Q: What does r2SCAN give for Ca₈RuIn₂ (C2/m)?
A: The volume is 31 Å³ per atom.

When MgAu2Ga (P63/mmc) is measured, the volume is 17.91 Å³/atom (297 K, diffraction).
Q: What does PBEsol give for MgAu₂Ga (Fm3̄m)?
A: The volume is 17 Å³ per atom.

Task: estimate the r²SCAN+rVV10 result for FeScF6 (R-3).
Answer: volume 13 Å³ per atom

Task: estimate the PET-OMat-S (machine-learned potential) result for Nb₄Rh₄Bi₃Sb (P4̄3m).
Answer: volume 21 Å³ per atom

Q: What does r2SCAN give for Ti₄Au₄C₃ (R3̄m)?
A: The volume is 14 Å³ per atom.

Task: estimate the r2SCAN result for HfCu₂Al₅ (I4/mmm).
Answer: volume 15 Å³ per atom

Task: estimate the PET-OMAD-S (machine-learned potential) result for Y₂InGa₂N₅ (I4mm).
Answer: volume 12 Å³ per atom

Q: What does r²SCAN+rVV10 give for W₃Co (Pm3̄n)?
A: The volume is 15 Å³ per atom.

Task: estimate the GFN1-xTB (tight binding) result for Ga4N3As (P3m1) (-1.5% biaxial strain in the (10-10) plane).
Answer: volume 15 Å³ per atom

Q: What does r2SCAN give for Li3Y13O10N6 (R3m)?
A: The volume is 14 Å³ per atom.

Task: estimate the HSE06 result for W₇PoO₂₄ (P1).
Answer: volume 14 Å³ per atom

Task: estimate the r2SCAN result for Mg2RuIn (P63/mmc).
Answer: volume 19 Å³ per atom